{"formula": "Ti2VPtN", "sg": "P4/mmm, #123", "xc": "vdW-DF-C09", "volume [Å³ per atom]": 12.9}
{"formula": "BaSn0.5Zr0.5(PO4)2", "sg": "C2/m, #12", "case": "random substitutional alloy", "xc": "r²SCAN", "volume [Å³ per atom]": 14.6}
{"formula": "MgSc2HfN4", "sg": "P2/m, #10", "case": "+3% uniaxial strain along [100]", "xc": "GGA-PBEsol", "volume [Å³ per atom]": 11.3}
{"formula": "FeCo3Al2", "sg": "P-3m1, #164", "xc": "r²SCAN", "volume [Å³ per atom]": 11.3}
{"formula": "Cd3Hg4S3Se4", "sg": "R3m, #160", "xc": "MACE-MPA-0 (machine-learned potential)", "volume [Å³ per atom]": 23.1}
{"formula": "MgZrTe2", "sg": "P6_3/mmc, #194", "xc": "GGA-PBEsol", "volume [Å³ per atom]": 24.5}
{"formula": "B4PAsSb2", "sg": "Pmm2", "case": "at 4 GPa", "xc": "GGA-PBEsol", "volume [Å³ per atom]": 14.6}
{"formula": "WMo3", "sg": "Pm-3n, #223", "xc": "r²SCAN", "volume [Å³ per atom]": 15.9}
{"formula": "hexagonal close-packed Os", "xc": "r²SCAN", "volume [Å³ per atom]": 14.0, "measured": "volume 13.99 Å³/atom (diffraction)"}
{"formula": "Sn2P2S6", "sg": "Pc, #7", "xc": "r²SCAN", "volume [Å³ per atom]": 24.7, "measured": "volume 22.86 Å³/atom (diffraction)"}
{"formula": "TiP-type HfAs", "sg": "P63/mmc", "xc": "r²SCAN", "volume [Å³ per atom]": 19.7}
{"formula": "Yb4SiSe3", "sg": "Cmmm, #65", "xc": "GGA-PBEsol", "volume [Å³ per atom]": 23.5}